Simulation summary

formula & symmetry & system & theory & remark & result & measured \\
\hline
SrRhIn2Al2 & Pmma & - & r²SCAN & - & real part of the dielectric function at 633 nm 8.2; imaginary part of the dielectric function at 633 nm 29 & - \\
Li3Cr2NpS6 & C2/m & - & HSE06 & - & calculated band-gap energy 1.58 eV & - \\
BaEu2F8 & C2/m & - & HSE06 & - & calculated minimum direct energy gap 5.26 eV & - \\
KBC9N3F5 & P21/c & - & r²SCAN & - & mean K Bader volume 21.0 Å³; mean B Bader volume 2.1 Å³; mean C Bader volume 9.8 Å³; mean N Bader volume 23.7 Å³; mean F Bader volume 15.8 Å³ & - \\
K4HgSb2 & R-3m & T = 300 K & r2SCAN+rVV10 & - & median phonon mean free path for heat conduction 19 nm; median group velocity of heat-carrying phonons 1.5 km/s; median heat-carrier lifetime 12 ps & - \\
pyrite-type OsS2 & - & - & r2SCAN+D3 & - & formation enthalpy -0.55 eV atom⁻¹ & formation enthalpy = -147 kJ/mol \\
YAl2 & P6/mmm & - & LDA & - & softest optical mode frequency at q = 0 (negative if unstable) 155.7 cm^-1 & - \\
Cs2CdPdF6 & I4/mmm & - & r²SCAN & - & V/N 18.6 Å³/atom & - \\
Cd6ZnS2Se5 & R3m & -2.4% biaxial strain in the (0001) plane & Stillinger-Weber (force field) & - & V/N 25.2 Å³/atom & - \\
ScZrP & P4/nmm & in the ScTiP lattice & HSE06 & - & calculated band-gap energy 0.00 eV & - \\
CaNiSiGe2 & I4mm & in the CaPtSiGe2 lattice & GGA-PBEsol & - & electrical resistivity at 300 K 22.3 μΩ·cm & - \\
BeZnS2(11-20) & Cm & 5.4 Å thick & WC & - & surface ionization potential (IP) 6.26 eV & - \\
Sr2CaS3 & Immm & T = 300 K & r2SCAN+rVV10 & - & lattice thermal conductivity along the a axis 10 W/m-K; lattice thermal conductivity along the b axis 9.7 W/m-K; κ_ph ∥ c 7.9 W/m-K & - \\
ordered WS0.5Te1.5 & Pmn21 & neutral missing W atom (v_W) (next to 3 S and 3 Te), relative to the pure elements, supercell of 24 atoms & LDA & doubtful: it includes the strain energy of another functional's geometry & ΔE_f 3.52 eV & - \\
Mo2Sn3Pb & Fmm2 & - & GGA-PBEsol & - & bulk modulus K 124 GPa & - \\
SrZnBi2 & I4/mmm & (101) surface & GGA-PBEsol & - & surface energy per unit area 0.50 J m⁻² & - \\
ordered In0.75Ga0.25P & I-42m & carriers: holes, per-atom: 0.05 & r²SCAN & - & SC transition temperature (r2SCAN, hole-doped, 0.05 h⁺/atom) 0.0 K; superconducting critical temperature T_c at a hole doping of 0.05 per atom (anisotropic theory, r2SCAN) 0.0 K; λ (r2SCAN, 0.05 holes/atom) 0.188; logarithmic average frequency of the Eliashberg function α²F(ω) from r2SCAN with 0.05 doped holes per atom 17.0 meV & - \\
NaBi(CO3)2 & Pmc21 & - & r²SCAN & - & V_zz(Na) 1.05 ×10²¹ V/m²; asymmetry parameter of the electric field gradient at Na 0.73; magnitude of e²qQ/h at the Na site 2.65 MHz; highest zero-field quadrupole resonance frequency of the Na nuclei 1.44 MHz; V_zz(Bi) 5.65 ×10²¹ V/m²; asymmetry parameter of the electric field gradient at Bi 0.48 & - \\
AgAu3Sn & Cmcm & - & r²SCAN & - & calculated band-gap energy 0.00 eV & - \\
CaRu2B6 & Immm & - & r²SCAN & - & V_zz(Ca) -1.22 ×10²¹ V/m²; asymmetry parameter of the electric field gradient at Ca 0.22; magnitude of e²qQ/h at the Ca site 1.20 MHz; highest zero-field quadrupole resonance frequency of the Ca nuclei 0.256 MHz; V_zz(Ru) 6.52 ×10²¹ V/m²; asymmetry parameter of the electric field gradient at Ru 0.94 & - \\
Ti5CuSb3(10-11) & P63/mcm & a half layer of Ti2Cu termination above Sb & r²SCAN & - & perpendicular relaxation of the outermost copper atoms away from the slab's central plane -0.19 Å & - \\
RuSb(210) & Pnma & - & r²SCAN & - & electron work function 4.75 eV & - \\
amorphous Ge38S62 & - & - & r2SCAN+rVV10 & a learned potential made the glass; this method failed its lab check; its conductivities tend to be low & thermal conductivity at 100 K from Allen-Feldman theory 0.178 W/m-K; thermal conductivity at 150 K from Allen-Feldman theory 0.202 W/m-K; thermal conductivity at 200 K from Allen-Feldman theory 0.216 W/m-K; thermal conductivity at 250 K from Allen-Feldman theory 0.224 W/m-K; thermal conductivity at 400 K from Allen-Feldman theory 0.234 W/m-K; thermal conductivity at 500 K from Allen-Feldman theory 0.236 W/m-K & - \\
Mg2Ir5B2As & P4/mbm & - & r²SCAN & - & iridium 5d occupation number per atom 8.1; Ir 5d-band center vs. E_F (occupied states) -3.67 eV; boron 2p occupation number per atom 2.6; B 2p-band center vs. E_F (occupied states) -5.70 eV; arsenic 4s occupation number per atom 1.6; As 4s-band center vs. E_F (occupied states) -12.80 eV & - \\